DFT results

[DFT (r2SCAN)] O₅Ti₂Tl₂ (#12): volume per atom = 16.2 Å³/atom
[DFT (r2SCAN)] BaO₈SeV₂ (#62): volume per atom = 14.2 Å³/atom; vs experimental value: volume = 14.02 Å³/atom (296 K, diffraction)
[hybrid DFT (HSE06)] zinc-blende BeS, +1% biaxial strain parallel to (001): volume per atom = 14.4 Å³/atom
[SevenNet-l3i5 (machine-learned potential)] Cs₂O₄Rb₂Th (#12): volume per atom = 26.8 Å³/atom
[DFT (r2SCAN)] CuO₆Sc₃ (#162): volume per atom = 12.1 Å³/atom
[DFT-LDA] Br₃ClH₂Sc₂ (#156): volume per atom = 17.4 Å³/atom
[MACE-MPA-0 (machine-learned potential)] Ag2AuTlTiSe4 (P-42m): volume per atom = 29.5 Å³/atom
[DFT (r2SCAN)] La3Pb (Pm-3m): volume per atom = 32.9 Å³/atom
[r2SCAN+U] SrMn3O4 (Pnma): volume per atom = 12.4 Å³/atom
[HISS] RhSc₄Zr (#123): volume per atom = 22.3 Å³/atom
[DFT (r2SCAN)] CaCd₂Cs₂Se₄ (#12): volume per atom = 32.5 Å³/atom
[DFT (r2SCAN)] pyrite-type N₂Si, +1.2% biaxial strain parallel to (001): volume per atom = 7.4 Å³/atom